Computed values

| Compound | Space group | System | measured | Theory | Mean atomic volume [Å³ per atom] |
|---|---|---|---|---|---|
| LuBr2 | Fm-3m | - | - | GGA-PBEsol | 26.0 |
| Zr3CN2 | P-3m1, No. 164 | - | - | PET-MAD-S 1.6 (machine-learned potential) | 12.5 |
| ScHfWReC4 | P3m1, No. 156 | - | - | r²SCAN | 11.0 |
| D022 niobium trialuminide | - | +2% uniaxial strain along [110] | - | PET-MAD-S 1.6 (machine-learned potential) | 16.0 |
| intermetallic PtCu | P63/mmc, No. 194 | - | - | PET-OMAD-S (machine-learned potential) | 14.8 |
| CaGaGeH | P3m1, No. 156 | - | volume = 17.90 Å³/atom (diffraction) | GGA-PBE | 18.1 |
| CsPdH4 (cesium palladium hydride) | Cmcm, No. 63 | - | - | r2SCAN+rVV10 | 16.2 |
| yttrium monotelluride | P63/mmc, No. 194 | - | YTe (Fm-3m): volume = 28.57 Å³/atom (diffraction) | r2SCAN+rVV10 | 29.3 |
| RbAgI2 (rubidium silver iodide) | P-3m1, No. 164 | - | - | GGA-PBE | 38.7 |
| CsKSnCl6 (cesium potassium tin chloride) | P42/mmc, No. 131 | - | - | GGA-PBEsol | 29.0 |
| K3NaF4 (potassium sodium fluoride) | R-3m, No. 166 | - | - | r²SCAN | 17.0 |
| α-KHF2 | I4/mcm | - | volume = 13.68 Å³/atom (diffraction) | SCAN | 13.0 |
| SiBrCl | P21/m | - | - | r2SCAN+D4 | 30.4 |
| ScAlN2 (scandium aluminum nitride) | R-3m, No. 166 | - | - | BLYP | 10.4 |
| LiClO4 | P-1 | - | LiClO4 (Pnma): volume = 12.05 Å³/atom (diffraction) | r2SCAN+rVV10 | 12.0 |
| La2P (lanthanum phosphide) | R-3m, No. 166 | - | - | r2SCAN+rVV10 | 34.1 |
| Rb2LiMoF6 (rubidium lithium molybdenum fluoride) | Fm-3m, No. 225 | - | - | r2SCAN+U | 14.5 |
| Pt2Ge | I4/mmm | - | - | r²SCAN | 16.6 |
| TiTcSi4 (titanium technetium silicide) | P4/mmm, No. 123 | - | - | r²SCAN | 13.2 |
| MnO | Pmn21 | - | MnO (Fm-3m): volume = 11.02 Å³/atom (diffraction) | r2SCAN+U | 13.8 |
| SrMg2N2 (strontium magnesium nitride) | P-3m1, No. 164 | +1.6% biaxial strain in the (0001) plane | - | GGA-PBE | 15.5 |
| InAlF4 | P4/mbm | - | - | r²SCAN | 13.7 |
| Mg(OH)2·H2O | P1, No. 1 | - | - | r2SCAN+D3 | 7.6 |
| Eu2TaO2N2 | I4/mmm, No. 139 | - | - | r2SCAN+rVV10 | 14.2 |